compound  symmetry  system  method  remark  result  observed
Rb2Zn3S4 (rubidium zinc sulfide)  Ibam  -  r2SCAN  -  hull distance 0.0 meV atom⁻¹; cohesive energy of the solid 3.13 eV/atom; D_calc 3.81 g/cm³  -
(011) CsSmSiS4 surface  P212121  terminated by half a plane of S over half a plane of Sm, S, Si, half a plane of S and S, from the bulk band edges  r²SCAN+rVV10  4f levels left out  surface ionization potential (IP) 6.03 eV  -
Sr8MgPt2 intermetallic  C2/m  -  r2SCAN  -  Sr 4d projected DOS at the Fermi level (states/eV per Sr atom) 0.85; Pt 5d projected DOS at the Fermi level (states/eV per Pt atom) 0.11  -
(0001) HgGa4Sb4Te surface  R3m  terminated by half a plane of Hg over Te, from the bulk band edges  r²SCAN+rVV10  -  surface electron affinity (EA) 4.44 eV  -
La3Pt4Ge4 (lanthanum platinum germanide)  Immm  -  r2SCAN  -  Fermi-level density of states 0.60 per eV per atom  -
CrO(PO4)  Pnma  -  r²SCAN+U  -  Vzz at the Cr nucleus 11.5 ×10²¹ V/m²; asymmetry parameter of the electric field gradient at Cr 0.22; Cr quadrupolar coupling constant CQ (absolute value) 41.7 MHz; highest-frequency Cr NQR line 21.0 MHz; Vzz at the P nucleus -0.95 ×10²¹ V/m²; asymmetry parameter of the electric field gradient at P 0.85  -
hexagonal Pd2Ge  P-62m  (30-32) surface  r2SCAN  -  E_vac − EF 4.65 eV  -
GdNiBi intermetallic  F-43m  T = 300 K  r2SCAN  -  lattice component of thermal conductivity (κl) 8.0 W m⁻¹ K⁻¹; isotopically pure κph 8.1 W m⁻¹ K⁻¹; lattice thermal conductivity κL for 100 nm grains 5.9 W m⁻¹ K⁻¹; thermal diffusivity α (lattice only) 4.5 mm²/s; CV 1.77 MJ/(m³ K); heat-capacity-weighted anharmonic phonon linewidth as a percentage of frequency 0.86  -
Sr4P2IBr  R-3m  -  r²SCAN+rVV10  -  K/G 1.57; longitudinal acoustic velocity 4.00 km s⁻¹; shear wave velocity 2.35 km s⁻¹; average speed of sound 2.60 km s⁻¹; characteristic Debye temperature Θ 242 K; minimum phonon thermal conductivity 0.47 W m⁻¹ K⁻¹  -
CuPtO2 (copper platinum oxide)  Pmna  T = 600 K  r2SCAN  -  lattice component of thermal conductivity (κl) 20 W m⁻¹ K⁻¹; isotopically pure κph 20 W m⁻¹ K⁻¹; lattice thermal conductivity κL for 100 nm grains 11 W m⁻¹ K⁻¹; thermal diffusivity α (lattice only) 6.1 mm²/s; CV 3.27 MJ/(m³ K); heat-capacity-weighted anharmonic phonon linewidth as a percentage of frequency 1.5  -
X2 phase Y2SiO5  -  -  r2SCAN  -  average QTAIM charge of Y 2.28 e; average QTAIM charge of Si 3.31 e; average QTAIM charge of O -1.57 e  -
C8H3ClN3OS4  Pna21  -  r²SCAN+rVV10  -  number of electrons in occupied 2p states per C atom 2.4; centre of gravity of the occupied C 2p states with respect to the Fermi energy -6.95 eV; number of electrons in occupied 1s states per H atom 0.6; centre of gravity of the occupied H 1s states with respect to the Fermi energy -7.33 eV; number of electrons in occupied 2p states per O atom 4.6; centre of gravity of the occupied O 2p states with respect to the Fermi energy -4.62 eV  -
InNbO4 (indium niobium oxide)  Cmcm  -  LDA  -  volume per atom 14.1 Å³/atom  InNbO4 (P2/c): volume = 11.96 Å³/atom (diffraction)
MgSrAu2Zn2 intermetallic  P-3m1  -  HSE06  -  electronic DOS in a window of about ±0.2 eV centered on the Fermi energy 0.308 states/eV per atom  -
InVO(PO4)  P-1  -  r²SCAN+U  -  r.m.s. amplitude of vibration of indium parallel to the a axis at 298 K 0.072 Å; u_rms(In) along b at 298 K 0.067 Å; 298 K rms displacement ⟨u_c²⟩^(1/2) of indium atoms 0.087 Å; r.m.s. amplitude of vibration of vanadium parallel to the a axis at 298 K 0.062 Å; u_rms(V) along b at 298 K 0.061 Å; 298 K rms displacement ⟨u_c²⟩^(1/2) of vanadium atoms 0.066 Å  -
Cs2SrCdCl6 (cesium strontium cadmium chloride)  Fm-3m  (110) plane strained biaxially by +1.6%, remaining dimensions unchanged  PBEsol+D3  -  elastic strain energy 3.626 meV atom⁻¹; average in-plane normal stress (+ tensile, − compressive) 1.122 GPa  -
BaMg2O3 (barium magnesium oxide)  Immm  +1.6% equibiaxial strain in (100)  rigid-ion Morse (force field)  -  volume per atom 13.5 Å³/atom  -
CoGaCr2O6  R3  -  r²SCAN+U  -  G 118 GPa; elastic modulus (E) 301 GPa; Poisson's ratio 0.28; D_calc 5.77 g/cm³; bulk modulus under hydrostatic loading 227 GPa; universal elastic anisotropy index 0.05  -
CuScSnS4 (copper scandium tin sulfide)  Imma  -  r2SCAN  -  band-gap shift per unit pressure 15.1 meV/GPa; calculated band-gap deformation potential dE_g/d ln V -1.21 eV; calculated volume deformation potential of the minimum direct band gap -1.21 eV; bulk modulus under hydrostatic loading 79.6 GPa  -
SrAuScTe3 (strontium gold scandium telluride)  P21/m  -  r²SCAN+rVV10  -  Vzz at the Sr nucleus 2.43 ×10²¹ V/m²; asymmetry parameter of the electric field gradient at Sr 0.89; Sr quadrupolar coupling constant CQ (absolute value) 17.9 MHz; highest-frequency Sr NQR line 2.78 MHz; Vzz at the Sc nucleus -1.05 ×10²¹ V/m²; asymmetry parameter of the electric field gradient at Sc 0.74  -
Sr4Ge5Si2  P2/m  -  r2SCAN  -  Sr 4d projected DOS at the Fermi level (states/eV per Sr atom) 0.46; Ge 4s projected DOS at the Fermi level (states/eV per Ge atom) 0.053; Ge 4p projected DOS at the Fermi level (states/eV per Ge atom) 0.34; Si 3p projected DOS at the Fermi level (states/eV per Si atom) 0.31  -
UCl2F2  C2/m  -  r²SCAN+rVV10  -  electron band mass 27.00 m_0  -
Na5NiO2S  P4/mmm  -  r2SCAN  -  magnetic moment per atom 0.00 Bohr magnetons per atom  -
Sr2ZnO3 (strontium zinc oxide)  Immm  -  PBEsol  doubtful  directional harmonic mean hole mass ⟨1/mh*⟩⁻¹ 1.290 m_0  -